Task: estimate the LDA result for NaAlPoTe (space group #46).
Answer: computed band gap 0.99 eV

Q: What does r2SCAN give for boron arsenide (space group #186)?
A: The computed band gap is 1.46 eV.
In experiments on BAs (cubic, F-43m), the band gap is 1.81 eV.

Q: What does r2SCAN give for CaSnTe2 (space group #166)?
A: The computed band gap is 1.37 eV.

Q: What does r2SCAN+U give for NiCrO4·H2O (space group #15)?
A: The computed band gap is 2.30 eV.

Q: What does HSE06 give for CaZnSn (space group #62)?
A: The computed band gap is 0.00 eV.

Task: estimate the vdW-DF3-opt1 result for Pd3Au4Cu (space group C2/m).
Answer: computed band gap 0.00 eV

Task: estimate the r2SCAN0 result for In2CH2 (space group #164).
Answer: computed band gap 2.73 eV

Task: estimate the HSE06 result for Ni2BiAs (space group #57).
Answer: computed band gap 0.00 eV

Task: estimate the r2SCAN+U result for Ra2MnZrO6 (space group Fm-3m).
Answer: computed band gap 2.09 eV

Q: What does HSE06 give for CePtSi (space group #109)?
A: The computed band gap is 0.00 eV.
As measured, CePtSi (I41md) has a band gap of 0 eV (a metal, no gap).

Q: What does LDA give for Rb2TiF4Cl2 (space group C2/m)?
A: The computed band gap is 3.33 eV.

Task: estimate the r2SCAN result for Ir3Pt4 (space group #44) (on the lattice of Ir3Co4).
Answer: computed band gap 0.00 eV

Q: What does HSE06 give for Rb2KSbF6 (space group #146)?
A: The computed band gap is 5.91 eV.

Task: estimate the HSE06 result for osmium disilicide (space group #64).
Answer: computed band gap 1.43 eV
As measured, it has a band gap of 1.4 eV (β-FeSi2 type, orthorhombic, 300 K, indirect).

Task: estimate the vdW-DF3-opt2 result for stannite copper zinc germanium selenide (space group #121) (+1% biaxial strain in the (100) plane).
Answer: computed band gap 0.00 eV
When unstrained Cu2ZnGeSe4 (phase not stated) is measured, the band gap is 1.57 eV (300 K, direct, average or recommended value).

Q: What does M05 give for monoclinic indium germanate?
A: The computed band gap is 4.79 eV.
Experimentally, In2Ge2O7 (C2/m) has a band gap of 4.43 eV.

Task: estimate the r2SCAN result for SrCuZrS3 (space group Cmcm).
Answer: computed band gap 0.00 eV

Task: estimate the HSE06 result for Sr3Cr2ZrO9 (space group #5).
Answer: computed band gap 2.44 eV

Task: estimate the HSE06 result for AgTi3S6 (space group P-31c).
Answer: computed band gap 0.00 eV

Task: estimate the PBEsol result for PtCo5Al6 (space group Cmmm) (on the lattice of PtRu5Al6).
Answer: computed band gap 0.00 eV

Q: What does r2SCAN give for Nb2RuGa3 (space group P63/mmc)?
A: The computed band gap is 0.00 eV.

Q: What does HSE06 give for YSc15Ge16O56 (space group #166)?
A: The computed band gap is 5.60 eV.

Task: estimate the r2SCAN+rVV10 result for Ta2Mo7S2 (space group #139).
Answer: computed band gap 0.00 eV

Task: estimate the r2SCAN result for YAlTiO5 (space group C2/c).
Answer: computed band gap 3.46 eV